Simulation summary

Compound, Symmetry, Theory, Bulk modulus [GPa], experiment
trigonal SrPdTeO₆, P312, r2SCAN, 105, -
tetragonal TaCo₄Al₃, I4/mmm, r2SCAN, 197, -
SnAs2Se4, R-3m, r²SCAN+rVV10, 42, -
cubic NiMn₂Te₄, Fd3̄m, r2SCAN, 52, -
tetragonal SrNi₄Sn₂, I4/mcm, PBEsol, 116, -
rhombohedral ScIn₂AlN₄, R3̄m, PET-OMat-S (machine-learned potential), 178, -
monoclinic Ga₄SeS₃, Cm, rVV10, 34, -
tetragonal Ca₅InAl₂, I4/mcm, r2SCAN, 30, -
cubic PtIn₇GeO₈, F4̄3m, r2SCAN, 125, -
rhombohedral Sc₄Ru₂Cu, R3̄m, r2SCAN, 108, -
orthorhombic NiGeAs, Pmn2₁, r2SCAN, 122, -
cubic Zr₆Zn₂₃B, Fm3̄m, r2SCAN, 116, -
TmVO3, Pnma, r2SCAN, 206, -
cubic Mo₃Co₃C, Fd3̄m, r2SCAN, 246, -
hexagonal CaRh₃InGe, P6̄m2, PBEsol, 130, -
rhombohedral Sb₄Te₃, R3̄m, r²SCAN+rVV10, 34, -
monoclinic Ba₃SrNi₂, C2/m, r²SCAN+rVV10, 13, -
tetragonal Rh₈Ni, I4/mmm, SevenNet-l3i5 (machine-learned potential), 275, -
Y6C2N, C2/m, r²SCAN+rVV10, 72, -
trigonal WSn₂S₂Se₄, P3m1, r²SCAN+rVV10, 38, -
monoclinic Cu₂CdSiSe₂S₂, C2, r2SCAN, 74, -
trigonal Bi₂Te, P3̄m1, LDA, 45, -
AlB2-type titanium diboride, P6/mmm, r2SCAN, 261, "bulk modulus = 250 GPa (single crystal, 300 K, rectangular parallelepiped resonance)"
VCoB, P-62m, r2SCAN, 276, -